DFT results

[HISS] (001) Mo5Nb6Ru surface [Immm, orthorhombic], 6.8 Å thick layer: calculated electronic band gap = 0.00 eV
[HSE06] K4PuSe8Y3 [R-3m, rhombohedral]: calculated electronic band gap = 2.25 eV
[GW (G₀W₀@HSE06)] germanium(IV) bromide [C2/c, monoclinic], at 8 gigapascals: calculated electronic band gap = 4.88 eV
[HSE03] corundum-type vanadium trioxide [R-3c, rhombohedral] (remark: doubtful): calculated electronic band gap = 0.81 eV [experiment: V2O3 (C2/c): band gap = 0.6 eV (at an unstated temperature)]
[r2SCAN] Mg2Ag2Ga [C2/m]: calculated electronic band gap = 0.00 eV
[r2SCAN] NiW4 [I4/m, tetragonal], biaxial ε_∥ = -3%, (001) plane: calculated electronic band gap = 0.00 eV
[HSE12+SOC] Cu2HgGeTeS2Se [Cm]: calculated electronic band gap = 0.95 eV
[HSE06] Ca5Rb2Sr2 [P-3m1, trigonal]: calculated electronic band gap = 0.00 eV
[AM05] PtPd5GeSi2 [Amm2]: calculated electronic band gap = 0.00 eV
[HSEsol] cubic rubidium hexaiodotellurate(IV): calculated electronic band gap = 1.73 eV [experiment: Rb2TeI6 (P4/mnc): optical gap = 1.43 eV (optical)]
[vdW-DF3-opt2] Ag4AlCu3 [I4/mmm, tetragonal], uniaxial [001] strain of +3.6%: calculated electronic band gap = 0.00 eV
[HSE06] MgTa2N4 [Cmcm]: calculated electronic band gap = 1.29 eV
[HSE06] Hf5In2Rh8Ti [P2/m, monoclinic]: calculated electronic band gap = 0.00 eV
[HSE06] AgCoPd2 [R3m, rhombohedral]: calculated electronic band gap = 0.00 eV
[r2SCAN] O6SnSrZr2 [R3, rhombohedral]: calculated electronic band gap = 3.33 eV
[HSE06] F2Ni2OSe2Sr2 [I4/mmm, tetragonal], at 12 gigapascals: calculated electronic band gap = 0.00 eV
[HSE06] Rb2CuCoF6 [Cmmm]: calculated electronic band gap = 3.14 eV
[vdW-DF-cx] BaNaO9P3 [P212121, orthorhombic]: calculated electronic band gap = 5.62 eV
[HSE06] ordered In0.5Al0.5F2 [C2/m, monoclinic]: calculated electronic band gap = 2.80 eV
[PBEsol0] alpha-cristobalite silicon dioxide: calculated electronic band gap = 8.22 eV [experiment: SiO2 (amorphous, fused silica): band gap = 9.0 eV (298 K)]
[HSE12s] AgCrP2S6 [P2/c], -1.2% uniaxial strain along [001] (remark: not the ground state): calculated electronic band gap = 2.24 eV [experiment: unstrained AgCrP2S6 (P2/c): optical gap = 1.32 eV (300 K, absorption onset from transmission and reflection)]
[r2SCAN+rVV10] Ga2SeSi [I-42d, tetragonal]: calculated electronic band gap = 1.38 eV
[HSE06] ordered Sc0.2Al0.8N [R3m, rhombohedral]: calculated electronic band gap = 4.50 eV [experiment: Sc0.2Al0.8N (alloy, P63mc): band gap = 5.0 eV (film, absorption edge from spectroscopic ellipsometry)]
[PBEsol] (101) Al5Rh4Ru surface [P4/mmm, tetragonal], 8.7 Å thick layer: calculated electronic band gap = 0.00 eV
[r2SCAN] langbeinite-type Ca2O12Rb2S3: calculated electronic band gap = 6.22 eV
[PBEsol] GaLi2Te4Tl [I-4, tetragonal], uniaxially strained by +2% along [001], zero transverse strain: calculated electronic band gap = 1.01 eV
[LDA] 2H-tantalum(IV) selenide, uniaxial [1-100] strain of +2.4%: calculated electronic band gap = 0.00 eV [experiment: unstrained TaSe2 (2H, P63/mmc): band gap = 0 eV (a metal, no gap)]
[r2SCAN+rVV10] Al2Br8NaRb [R-3, rhombohedral]: calculated electronic band gap = 4.98 eV
[HSE06] AgAl4Au2Pt [P21, monoclinic]: calculated electronic band gap = 0.00 eV
[r2SCAN] AgMg5Ni [P4/mmm, tetragonal]: calculated electronic band gap = 0.00 eV
[HSE06] NaPb2PuO6 [R3]: calculated electronic band gap = 2.42 eV
[HSE06] CuMg14NiO16 [P4/mmm, tetragonal]: calculated electronic band gap = 3.02 eV